DFT results

- chalcopyrite LiGaTe2 in I-42d: DFT-PBEsol average linear thermal expansion coefficient at room temperature 9.252 ×10⁻⁶ K⁻¹, Grüneisen parameter at room temperature 0.620, heat capacity C_p at room temperature 93.48 J/(mol K), third-law entropy at 298.15 K 154.04 J/(mol K) [observed: linear thermal expansion coefficient 9.8 10⁻⁶/K (chalcopyrite, 303 to 563 K, variable-temperature powder XRD)]
- rock-salt tin telluride (SnTe): DFT-PBEsol average linear thermal expansion coefficient at room temperature 18.70 ×10⁻⁶ K⁻¹, Grüneisen parameter at room temperature 2.021, heat capacity C_p at room temperature 50.88 J/(mol K), third-law entropy at 298.15 K 100.08 J/(mol K) [observed: linear thermal expansion coefficient 18.6 10⁻⁶/K (313 to 673 K, high-temperature X-ray diffraction), heat capacity 51.5 J/(mol K) (298.15 K), standard entropy 98.7 J/(mol K) (298 K)]
- perovskite cesium cadmium fluoride (CsCdF3): r2SCAN, harmonic, at constant volume harmonic heat capacity C_V at 298 K (r2SCAN) 115.5 J/(mol K)
- TaO2(ClO2) in P21: a learned potential, harmonic, on a structure that the potential relaxed and DFT didn't upper edge divided by lower edge of the lowest-frequency gap in the phonon spectrum computed with a machine-learning force field (1 without a gap) 1.11, zero-point energy from a machine-learned potential 68.7 meV/atom, harmonic lattice entropy at 298 K from ML force field phonons 129.0 J/(mol K)
- B2CaNNi2 in I4/mmm: a learned potential, harmonic, at constant volume, on a structure that the potential relaxed and DFT didn't harmonic phonon heat capacity at 298 K calculated with a machine-learned potential 112.2 J/(mol K)
- Ti4SnC3 in R-3m: PET-OMAD, harmonic, on a structure that the potential relaxed and DFT didn't upper edge divided by lower edge of the lowest-frequency gap in the phonon spectrum computed with a machine-learning force field (1 without a gap) 1.27, zero-point energy from a machine-learned potential 69.6 meV/atom, harmonic lattice entropy at 298 K from ML force field phonons 142.4 J/(mol K)
- AgAl in P4/mmm: DFT-PBEsol average linear thermal expansion coefficient at room temperature 20.52 ×10⁻⁶ K⁻¹, Grüneisen parameter at room temperature 2.586, heat capacity C_p at room temperature 50.16 J/(mol K), third-law entropy at 298.15 K 74.76 J/(mol K)
- BaCs4I6 in P4/mmm: r2SCAN+rVV10, harmonic, at constant volume harmonic heat capacity C_V at 298 K (r2SCAN) 273 J/(mol K)
- rock-salt NbC in Fm-3m, at 7.5 GPa: PET-OMAD-S (machine-learned potential) average linear thermal expansion coefficient at room temperature 8.450 ×10⁻⁶ K⁻¹, Grüneisen parameter at room temperature 2.703, heat capacity C_p at room temperature 37.78 J/(mol K), third-law entropy at 298.15 K 38.88 J/(mol K) [observed: NbC (B1, Fm-3m) at ambient pressure: heat capacity 36.8 J/(mol K); NbC (NaCl type, Fm-3m) at ambient pressure: standard entropy 8.38 cal/(mol K) (298 K); NbC (fcc, Fm-3m) at ambient pressure: linear thermal expansion coefficient 6.7 10⁻⁶/K]
- Cl6Li3Tl in C2/m: r2SCAN+rVV10, harmonic edge wavenumber ratio ν_high/ν_low for the first gap in the r2SCAN lattice vibration spectrum (1 in the absence of a gap) 1, zero-point vibrational energy (ZPVE) from the r2SCAN meta-GGA 32.2 meV/atom, r2SCAN vibrational entropy at 298 K 339 J/(mol K)
- body-centered cubic niobium (Nb): PET-OMAD-S (machine-learned potential) average linear thermal expansion coefficient at room temperature 8.324 ×10⁻⁶ K⁻¹, Grüneisen parameter at room temperature 1.619, heat capacity C_p at room temperature 24.30 J/(mol K), third-law entropy at 298.15 K 37.41 J/(mol K) [observed: linear thermal expansion coefficient 7.1 10⁻⁶/K (bcc, 298 K), Grüneisen parameter 1.59 (bcc), heat capacity 24.2 J/(mol K) (273 to 373 K, mean over range), standard entropy 36.4 J/(mol K) (bcc, 298.15 K)]
- AlTcTi2 in Fm-3m: PBEsol, quasi-harmonic to first order, at constant pressure heat capacity at constant pressure at 300 K by PBEsol 92.4 J/(mol K)
- F4Ni5O8V2 in P-1, element: Ni: a learned potential, harmonic, on a structure that the potential relaxed and DFT didn't upper edge divided by lower edge of the lowest-frequency gap in the phonon spectrum computed with a machine-learning force field (1 without a gap) 1.35, zero-point energy from a machine-learned potential 68.2 meV/atom, harmonic lattice entropy at 298 K from ML force field phonons 346 J/(mol K), MLIP-predicted mean nickel phonon frequency 227 cm^-1, √⟨u²⟩ per Cartesian direction for Ni at T = 298 K (machine-learned force field) 0.073 Å
- Cd2S3Zn in Imm2: DFT-PBEsol min. optical phonon freq. at Γ (imag. as negative) 54.19 cm^-1, average linear thermal expansion coefficient at room temperature 4.908 ×10⁻⁶ K⁻¹, Grüneisen parameter at room temperature 0.588, heat capacity C_p at room temperature 138.00 J/(mol K), third-law entropy at 298.15 K 204.48 J/(mol K)
- AgScSn in F-43m: DFT-PBEsol min. optical phonon freq. at Γ (imag. as negative) 160.9 cm^-1, average linear thermal expansion coefficient at room temperature 11.44 ×10⁻⁶ K⁻¹, Grüneisen parameter at room temperature 1.662, heat capacity C_p at room temperature 73.02 J/(mol K), third-law entropy at 298.15 K 108.24 J/(mol K)
- Co3FeSe8 in P2/m, double counting: fixed, kelvin: 600: PBEsol+DMFT at 600 K with a fixed double counting magnetic-ion PDOS normalized to the total DOS at the poorer DMFT gap edge (0 when the gap is absent or determined by a wide band) 0.0 %, electronic heat capacity coefficient by DMFT 54 mJ/(mol K²)
- In2NiTb in Cmcm: PBEsol, quasi-harmonic to first order, at constant pressure, with the electrons' part, if any heat capacity at constant pressure at 300 K by PBEsol 100.0 J/(mol K)
- In2ScN3 in P-3m1: PET-OMAD-S (machine-learned potential) min. optical phonon freq. at Γ (imag. as negative) 109.3 cm^-1, average linear thermal expansion coefficient at room temperature 10.70 ×10⁻⁶ K⁻¹, linear thermal expansivity normal to the c-axis at room temperature 11.12 ×10⁻⁶ K⁻¹, α_c at room temperature 9.869 ×10⁻⁶ K⁻¹, Grüneisen parameter at room temperature 2.005, heat capacity C_p at room temperature 126.30 J/(mol K)
- Be6B2O9 in P1: a learned potential, harmonic, on a structure that the potential relaxed and DFT didn't upper edge divided by lower edge of the lowest-frequency gap in the phonon spectrum computed with a machine-learning force field (1 without a gap) 1, zero-point energy from a machine-learned potential 124.9 meV/atom, harmonic lattice entropy at 298 K from ML force field phonons 109 J/(mol K)
- CuSTl in P4/nmm: r2SCAN+rVV10, harmonic edge wavenumber ratio ν_high/ν_low for the first gap in the r2SCAN lattice vibration spectrum (1 in the absence of a gap) 1.25, zero-point vibrational energy (ZPVE) from the r2SCAN meta-GGA 20.9 meV/atom, r2SCAN vibrational entropy at 298 K 143.4 J/(mol K), harmonic heat capacity C_V at 298 K (r2SCAN) 72.3 J/(mol K) [observed: standard entropy 132.4 J/(mol K) (298 K, EMF of cells with a Cu+ solid electrolyte)]
- rock-salt PbTe in Fm-3m: DFT-PBE average linear thermal expansion coefficient at room temperature 23.19 ×10⁻⁶ K⁻¹, Grüneisen parameter at room temperature 2.371, heat capacity C_p at room temperature 51.88 J/(mol K), third-law entropy at 298.15 K 111.96 J/(mol K) [observed: linear thermal expansion coefficient 19.8 10⁻⁶/K (298 K), Grüneisen parameter 2.03 (rocksalt, X-ray diffraction), heat capacity 50.7 J/(mol K), standard entropy 110 J/(mol K) (altaite, 298.15 K)]
- cobalt disulfide (CoS2) in Pa-3, double counting: fixed, kelvin: 600: PBEsol+DMFT at 600 K with a fixed double counting, paramagnetic DMFT spectral gap in the paramagnetic state 0.0 eV, m*/m_DFT from DMFT 2.7, Sommerfeld parameter γ per f.u. in dynamical mean-field theory (DMFT) 17.3 mJ/(mol K²), largest screened local moment along one axis from paramagnetic DMFT 0.8 μB, largest unscreened (instantaneous) local moment along one axis within DMFT 1.53 μB [observed: CoS2 (Pa-3): band gap 0 eV (a metal, no gap); CoS2 (pyrite, Pa-3): Sommerfeld coefficient 21 mJ/(mol K²) (single crystal)]
- yttrium nickel borocarbide (YNi2B2C) in I4/mmm: DFT-PBEsol min. optical phonon freq. at Γ (imag. as negative) 137.9 cm^-1, average linear thermal expansion coefficient at room temperature 7.015 ×10⁻⁶ K⁻¹, Grüneisen parameter at room temperature 1.400, heat capacity C_p at room temperature 115.14 J/(mol K), third-law entropy at 298.15 K 115.38 J/(mol K)
- 2H-silicon carbide (SiC), at 4 GPa: DFT-PBEsol min. optical phonon freq. at Γ (imag. as negative) 252.6 cm^-1, average linear thermal expansion coefficient at room temperature 2.011 ×10⁻⁶ K⁻¹, linear thermal expansivity normal to the c-axis at room temperature 1.981 ×10⁻⁶ K⁻¹, α_c at room temperature 2.072 ×10⁻⁶ K⁻¹, Grüneisen parameter at room temperature 0.657, heat capacity C_p at room temperature 26.80 J/(mol K) [observed: SiC (6H, P63mc) at ambient pressure: linear thermal expansion coefficient 4.5 10⁻⁶/K (in the basal plane, 300 to 1350 K); SiC (hexagonal, P63mc) at ambient pressure: heat capacity 26.7 J/(mol K) (298 K); SiC (phase not stated) at ambient pressure: linear thermal expansion coefficient 4.3 10⁻⁶/K, Grüneisen parameter 0.76 (300 K); SiC (α, P63mc) at ambient pressure: linear thermal expansion coefficient 4.7 10⁻⁶/K (along c)]
- BaGe2Ni2 in C2/m: PET-MAD, harmonic (on a structure that the potential relaxed and DFT didn't) upper edge divided by lower edge of the lowest-frequency gap in the phonon spectrum computed with a machine-learning force field (1 without a gap) 1, zero-point energy from a machine-learned potential 29.2 meV/atom, harmonic lattice entropy at 298 K from ML force field phonons 180.0 J/(mol K), harmonic phonon heat capacity at 298 K calculated with a machine-learned potential 117.5 J/(mol K)
- magnesium silicide (Mg2Si) in Fm-3m: DFT-PBEsol average linear thermal expansion coefficient at room temperature 13.98 ×10⁻⁶ K⁻¹, Grüneisen parameter at room temperature 1.346, heat capacity C_p at room temperature 68.55 J/(mol K), third-law entropy at 298.15 K 76.20 J/(mol K) [observed: linear thermal expansion coefficient 14.8 10⁻⁶/K (CaF2 type), Grüneisen parameter 1.17 (polycrystal, 295 K, macroscopic value from thermal expansion and calorimetry), heat capacity 67.84 J/(mol K) (C1, 298 K), standard entropy 81.6 J/(mol K) (298 K)]
- 3C-gallium phosphide (GaP): PET-OMAD-S (machine-learned potential) average linear thermal expansion coefficient at room temperature 4.748 ×10⁻⁶ K⁻¹, Grüneisen parameter at room temperature 0.618, heat capacity C_p at room temperature 44.02 J/(mol K), third-law entropy at 298.15 K 54.28 J/(mol K) [observed: linear thermal expansion coefficient 4.7 10⁻⁶/K (sphalerite), Grüneisen parameter 0.76 (high-temperature value, thermal expansion), heat capacity 44.2 J/(mol K) (300 K), standard entropy 52.3 J/(mol K) (298 K)]
- B2GaP3 in P3m1: DFT-PBEsol min. optical phonon freq. at Γ (imag. as negative) 103.8 cm^-1, average linear thermal expansion coefficient at room temperature 3.452 ×10⁻⁶ K⁻¹, linear thermal expansivity normal to the c-axis at room temperature 3.529 ×10⁻⁶ K⁻¹, α_c at room temperature 3.300 ×10⁻⁶ K⁻¹, Grüneisen parameter at room temperature 0.625, heat capacity C_p at room temperature 107.16 J/(mol K)
- GeSi2 in P3m1: DFT-PBEsol third-law entropy at 298.15 K 70.98 J/(mol K)
- rock-salt rubidium hydride (RbH): DFT-PBEsol (remark: doubtful) average linear thermal expansion coefficient at room temperature 37.25 ×10⁻⁶ K⁻¹, Grüneisen parameter at room temperature 1.124, heat capacity C_p at room temperature 40.58 J/(mol K), third-law entropy at 298.15 K 62.86 J/(mol K)
- Pd in Fm-3m: DFT-PBEsol average linear thermal expansion coefficient at room temperature 10.29 ×10⁻⁶ K⁻¹, Grüneisen parameter at room temperature 2.208, heat capacity C_p at room temperature 25.60 J/(mol K), third-law entropy at 298.15 K 35.86 J/(mol K) [observed: linear thermal expansion coefficient 11.2 10⁻⁶/K, Grüneisen parameter 2.18 (fcc), heat capacity 26.3 J/(mol K) (273 to 373 K, mean over range), standard entropy 37.6 J/(mol K) (298 K)]
- NaCdSb in Pnma, temperature: 600: PET-OMAD, anharmonic (SCPH), on a structure that the potential relaxed and DFT didn't vibrational entropy at 600 K from SCPH with a machine-learning potential 186.9 J/(mol K), minimum T with no imaginary phonon modes (SCPH + MLIP) 0.0 K